Computed values

TaV2Te6 in C2/m / r2SCAN+rVV10 / resistivity times mean free path along worst axis: 873 ×10⁻¹⁶ Ω m² / spin polarisation of current: -63 %
RbVBr3 in P-3c1 / r2SCAN+U+rVV10 / hole mass (in the ab plane): 14 m_e / hole mass (along c): 4.5 m_e
Ti4Ga3 in P63/m / r2SCAN meta-GGA / unscreened plasma energy of free electrons: 1.82 eV / least unscreened plasma energy over polarisations: 1.58 eV / lowest plasmon: 16.57 eV / sunlight absorbed by an opaque piece: 44 % / daylight through a 10 nm film: 20 % / width of hyperbolic range: 0.00 eV
Zn3CoAl8O16 in P-4m2 / r2SCAN+U / rms displacement along one axis at 298 K (Zn): 0.064 Å / rms displacement along one axis at 298 K (Co): 0.062 Å / rms displacement along one axis at 298 K (Al): 0.057 Å / rms displacement along one axis at 298 K (O): 0.062 Å
BaCaAg2Te2F2 in P4mm / MN15-L / computed band gap: 1.55 eV
CaV3O6 in P42/nmc / r2SCAN+U / computed band gap: 0.00 eV
LaPt2P2 in I4/mmm / r2SCAN meta-GGA / interband ε2 (3 eV): 13 / interband ε2 (5 eV): 9.4
fluorite-type SrF2 / DFT (PBEsol) / volume: 16.0 Å³/atom; vs measured: volume 15.54 Å³/atom (diffraction)
LaTaON2 in Fmmm / HSE06 + SOC / undoped Seebeck coefficient with scattering by density of states (900 K): -794 μV/K
FeCuZn4 in C2/m / r2SCAN meta-GGA / energy of formation: -0.01 eV/atom
SiGe3O8 in P-4, +1.2% biaxial strain in the (001) plane / HSE06 hybrid DFT (remark: without LO-TO splitting) / top optical phonon: 1066 cm-1
Nd2Sn2O7 in Fd-3m / r2SCAN0 (remark: 4f moments left out) / net moment: 0.00 μB/atom
TiTa3C4 in Pm-3m / r2SCAN meta-GGA / mean energy of a set of vacancies: 1.93 eV
Mg17PdZn11 in Cm / r2SCAN meta-GGA / volume: 18.1 Å³/atom
NbN on top of AlAs(110) / r2SCAN with HSE06 band edges (remark: this method failed a lab check: a barrier's change between two contacts on one III–V crystal; this method failed a lab check: a barrier's change between two nitrides or other such compounds on Si or Ge) / electron barrier: 0.70 eV / hole barrier: 1.29 eV
TlIrH2Cl8 in P-1 / r2SCAN+rVV10 / electron mass (at 5° from [110]): 1.5 m_e / electron mass (at 5° from the normal to the ab plane): 3.8 m_e / electron mass (at 4° from [1−10]): 13 m_e
PtSn3O8 in P2/m / r2SCAN meta-GGA / net moment: 0.00 μB/atom
Ba3Rh4Ge4 in I-43m, neutral Ge monovacancy, in the germanium-rich limit / r2SCAN meta-GGA / unrelaxed formation energy: 3.12 eV / change of net moment: 0.0 μB
MgInSnSb in P4mm, -1.5% axial strain in the [001] direction / HSE06 hybrid DFT (remark: doubtful) / density of states within about 0.2 eV of the Fermi level: 0.418 states/eV per atom / mean Fermi velocity: 9.522 10⁵ m/s
Ca3Ga2Si2 in C2/m / r2SCAN meta-GGA / nearest neighbours (Ga–Si): 2.44 Å / nearest neighbours (Ca–Si): 3.01 Å / nearest neighbours (Ca–Ga): 3.06 Å
matlockite-type NdOCl, Zr incorporated on the Nd sublattice / r2SCAN with HSE06 band edges (remark: 4f levels left out) / transition level above valence band (+1/0): 4.59 eV / transition level below conduction band (+1/0): 1.48 eV
Ba2IrAuZn6 in Fm-3m, 193Ir nuclear gamma resonance (NGR) spectrum / r2SCAN meta-GGA / isomer shift against Ir metal (Ir): 0.49 mm/s / quadrupole splitting (Ir): 0.00 mm/s
wurtzite-stannite Cu2CdGeS4, Ge-on-Cu antisite defect, optimal growth conditions for forming the defect / r2SCAN with HSE06 band edges (remark: further charges may be stable) / formation energy with Fermi level in mid gap: 1.61 eV
Sc4Mg3Zr in P4/mmm / r2SCAN meta-GGA / shear modulus: 31.0 GPa / Young's modulus: 78.4 GPa / Poisson ratio: 0.26 / density: 3.02 g/cm³ / hydrostatic bulk modulus: 55.1 GPa / universal anisotropy index: 3.3